Ba$_2$Cd$_2$As$_3$ in C2/m, at T = 300 K | r2SCAN+rVV10 | size of cubic forces relative to harmonic forces in per cent for classical thermal motion: 22 | four-phonon percentage of the total scattering rate of heat-carrying phonons: 6 | percent of lattice heat conduction due to interband phonon tunneling: 8
GdSc$_3$In$_2$N$_6$ in P3m1 | r²SCAN | volume: 12.5 Å3/atom
Ca(SCN)$_2$·2H$_2$O in Pnma, p-type carriers | HSE06 + SOC | thermoelectric power at 600 K and a carrier density of 1e+18 cm⁻³: 768 μV K⁻¹ | thermoelectric power at 600 K and a carrier density of 1e+19 cm⁻³: 570 μV K⁻¹ | thermoelectric power at 600 K and a carrier density of 1e+20 cm⁻³: 371 μV K⁻¹ | thermoelectric power at 600 K and a carrier density of 1e+21 cm⁻³: 173 μV K⁻¹
BaBi$_2$O$_4$ in C2/m, n-type conduction | HSE06 + SOC | thermoelectric power at 300 K and a carrier density of 1e+18 cm⁻³: -514 μV K⁻¹ | thermoelectric power at 300 K and a carrier density of 1e+19 cm⁻³: -318 μV K⁻¹ | thermoelectric power at 300 K and a carrier density of 1e+20 cm⁻³: -141 μV K⁻¹ | thermoelectric power at 300 K and a carrier density of 1e+21 cm⁻³: -22 μV K⁻¹
Sr$_2$YRuO$_6$ in Fm$\bar{3}$m | r²SCAN | average Bader volume of Sr: 17.5 Å³ | average Bader volume of Y: 11.3 Å³ | average Bader volume of Ru: 9.4 Å³ | average Bader volume of O: 13.9 Å³
Ba$_3$V$_2$O$_3$S$_4$ in P6$_3$ | r²SCAN | mass-specific heat capacity at 300 K: 0.382 J g⁻¹ K⁻¹
CeAuSi in P-6m2 | HSE | calculated E$_{gap}$: 0.00 eV
2H-WSe$_2$ in P6$_3$/mmc, Sn on the W site, in the growth regime where the defect forms most readily | r2SCAN+rVV10 with HSE06 band edges | energy of formation for net charge +2 with the electron chemical potential at the VBM: 4.04 eV | energy of formation for net charge +1 with the electron chemical potential at the VBM: 3.56 eV | energy of formation for net charge 0 with the electron chemical potential at the VBM: 3.66 eV | energy of formation for net charge -1 with the electron chemical potential at the VBM: 4.21 eV | energy of formation for net charge -2 with the electron chemical potential at the VBM: 5.25 eV
InPF$_6$ in R$\bar{3}$m | r²SCAN | hydrostatic pressure coefficient of the energy gap: -148 meV/GPa | calculated volume deformation potential of the band gap a$_V$: 2.57 eV | calculated hydrostatic deformation potential of the lowest direct gap (dE/d ln V): 1.78 eV | bulk modulus under hydrostatic loading: 17.4 GPa
Cs$_2$OsBr$_6$ in Fm$\bar{3}$m | r2SCAN+rVV10 | electron effective mass m*: 3.80 m0
ordered Ta$_{0.5}$Nb$_{0.5}$Au$_5$ in C2/m | PET-OMat-S (machine-learned potential) | Hill shear modulus: 29.10 GPa | polycrystalline Young's modulus (Hill): 81.82 GPa | largest normal-mode wavenumber at the simulation cell's Brillouin-zone center: 157.1 cm⁻¹ | alloy formation enthalpy from the Cmmm parent compounds NbAu$_5$ and TaAu$_5$: -0.994 meV atom⁻¹ | Poisson's ratio (Hill): 0.406 | longitudinal sound speed in the polycrystalline material: 3.262 km s⁻¹
Fd$\bar{3}$m C (110) covered by Pbcm TlF (100) | r2SCAN+rVV10 | shortest distance across the interface: 3.26 Å
matlockite-type BaBrF in P4/nmm | GW (G0W0@r2SCAN) | calculated E$_{gap}$: 7.72 eV [experiment: optical gap = 7.6 eV (excitation spectrum threshold)]
F$\bar{4}$3m SiC (110) covered by P6$_3$/mmc Zr (10$\bar{1}$1) | r2SCAN+rVV10 (remark: this method failed a lab check: work of separation) | work of interfacial separation: 4.28 J m-2
C2/c Al$_2$Ge$_2$O$_7$ (11$\bar{1}$)/Pm$\bar{3}$m CsAu (110) | r2SCAN+rVV10 with HSE06 band edges | valence-band offset (film minus the substrate): -4.15 eV | conduction-band offset (film minus the substrate): 0.44 eV
TiMnSn$_4$ in P6$_2$22 | r²SCAN | calculated E$_{gap}$: 0.00 eV
Ag$_2$Cu(NO$_3$)$_4$ in P$\bar{1}$ | HSE | calculated min. direct gap: 3.50 eV
Y6Ge2AsS3 in C2/m | r²SCAN | stiffness coefficient c$_{46}$: -8.3 GPa
Bi$_2$TeSe$_2$ in Immm | r2SCAN+rVV10 shifted to the HSE06 gap | index of refraction for a-polarized light (589 nm): 6.25 | refractive index along the b axis at 589 nm: 6.93 | n (E ∥ c, λ = 589 nm): 5.31
Cs$_2$CaCe$_2$S$_6$ in C2/m | r2SCAN+rVV10 | splitting of the top two valence bands: 0.04 eV
CaPd$_2$PGe in I4mm | r²SCAN | volume: 17.7 Å3/atom
Li$_5$Ni$_7$O$_{12}$ in C2 | HSE | maximum absolute local magnetic moment on Ni (atomic-sphere integration): 1.68 μ_B | maximum absolute local magnetic moment on O (atomic-sphere integration): 0.11 μ_B
Cd$_2$ScBiO$_6$ in R3 | MS1 | m$_h$* (harmonic average over directions): 2.548 m0
ZnCdTaN3 in Cm, 1 + 1 superlattice | r²SCAN | m$_h$* (harmonic average over directions): 1.356 m0
L12 VPd$_3$, -1% equibiaxial strain in (001) | r²SCAN | max. atomic spin moment m$_s$: 1.645 μ_B
sodium manganese hydride Na3MnH7 in Fmm2 | r²SCAN | E$_{hull}$: 22 meV atom⁻¹ | cohesive energy (E$_{coh}$): 2.25 eV/atom | calculated density: 2.06 g/cm3
Nb2Co21B6 in Fm-3m, (100) surface, ending in half a plane of Nb over B | r²SCAN | site-projected magnetic moment of the outermost Co atoms: 1.83 μ_B
FeIr$_3$ in Pmmm | r²SCAN | Fermi-level density of states g(E$_F$) in the presence of SOC: 0.88 per eV per atom | E$_{coh}$ (SOC): 6.01 eV/atom
ZnO-In$_2$O$_3$-Ga$_2$O$_3$ glass (molar ratio 61.1:20.8:18.1) | r2SCAN+rVV10 (remark: a learned potential made the glass) | ion-clamped dielectric constant: 4.20 | static relative permittivity: 14.0
Ge$_2$TiF$_8$ in C2/m | HSE06+BSE | binding energy of the first direct exciton: 1.109 eV | lowest bright exciton energy: 2.727 eV | 589 nm refractive index with excitonic contributions included: 1.970
Hf$_3$SiC in Cmcm | r²SCAN | ω$_p$,min over all directions: 3.21 eV | largest principal plasma frequency: 5.28 eV | plasma frequency ω$_p$ along a: 5.28 eV | plasma frequency along the b axis: 3.21 eV | c-axis plasma energy ħω_p: 3.29 eV | v$_F$ (rms): 4.66 10⁵ m/s
Zn(VO)$_2$(PO$_4$)$_2$ in Fdd2 | r2SCAN+U | electron effective mass m*: 2.60 m0